## Cu₂FeGeTe₄ [I4̄2m, No. 121]
r²SCAN+rVV10 results
magnetic moment per atom: 0.00 μ_B/atom

## Ni₄Pt₂O₉ [P3̄c1, No. 165]
r²SCAN+U results
magnetic moment per atom: 0.40 μ_B/atom

## LiReAl2 [P4/mmm]
DFT (r2SCAN) results
magnetic moment per atom: 0.00 μ_B/atom

## Fe₃Co₄Ge [P4/mmm, No. 123]
AM05 results
magnetic moment per atom: 1.74 μ_B/atom

## Ni12PtGa3 [P4/mmm]
DFT (r2SCAN) results
magnetic moment per atom: 0.36 μ_B/atom

## BaCuInF7 [C2/c]
DFT (r2SCAN) results
magnetic moment per atom: 0.00 μ_B/atom

## stillwellite-type BaBPO₅
r²SCAN+rVV10 results
magnetic moment per atom: 0.00 μ_B/atom

## ZnRh₂O₅ [Cc, No. 9]
DFT (r2SCAN) results
remark: the magnetic order is undecided
magnetic moment per atom: 0.25 μ_B/atom

## LaY₂In [P4/mmm, No. 123]
DFT (r2SCAN) results
magnetic moment per atom: 0.00 μ_B/atom

## Y₂Ti₃MnAl₄C₂ [Fmmm, No. 69]
DFT (r2SCAN) results
remark: not the ground state
magnetic moment per atom: 0.21 μ_B/atom

## MnAuF₆ [C2/c, No. 15]
r²SCAN+U results
magnetic moment per atom: 0.00 μ_B/atom

## Sc4Fe3Ga16 [P4/mmm]
DFT (r2SCAN) results
magnetic moment per atom: 0.00 μ_B/atom

## La₃Co₂Sn₇ [Cmmm, No. 65]
DFT (r2SCAN) results
magnetic moment per atom: 0.12 μ_B/atom

## Rb₂AgCuCl₆ [I4/mmm, No. 139]
r²SCAN+U+rVV10 results
magnetic moment per atom: 0.00 μ_B/atom

## KCuGaF₆ [Pnma, No. 62]
r²SCAN+U results
magnetic moment per atom: 0.00 μ_B/atom

## La₁₂Ni₆Pb [Im3̄, No. 204]
DFT (r2SCAN) results
magnetic moment per atom: 0.00 μ_B/atom

## SmRh₂ [Fd3̄m, No. 227]
HSEsol results
remark: 4f moments left out
magnetic moment per atom: 0.00 μ_B/atom
measured: saturation moment per atom = 0.11 μB (polycrystal, 2 K, vibrating sample magnetometry at 5 T)

## Sc₃AsTe₂ [R3̄m, No. 166]
vdW-DF3-opt2 results
magnetic moment per atom: 0.00 μ_B/atom

## Ba2Zn3As2O2 [I4/mmm]
DFT (r2SCAN) results
magnetic moment per atom: 0.00 μ_B/atom

## CuWO3 [P-4]
DFT (r2SCAN) results
magnetic moment per atom: 0.00 μ_B/atom

## TlTi2Cl6 [C2/m]
r²SCAN+U+rVV10 results
magnetic moment per atom: 0.33 μ_B/atom

## Ti₄CuBi₂ [I4/mcm, No. 140]
DFT (r2SCAN) results
magnetic moment per atom: 0.68 μ_B/atom

## CrCoGa₂ [Fm3̄m, No. 225]
DFT (r2SCAN) results
magnetic moment per atom: 0.81 μ_B/atom

## AgCu₂IrCl₈ [P1̄, No. 2]
r²SCAN+U results
magnetic moment per atom: 0.00 μ_B/atom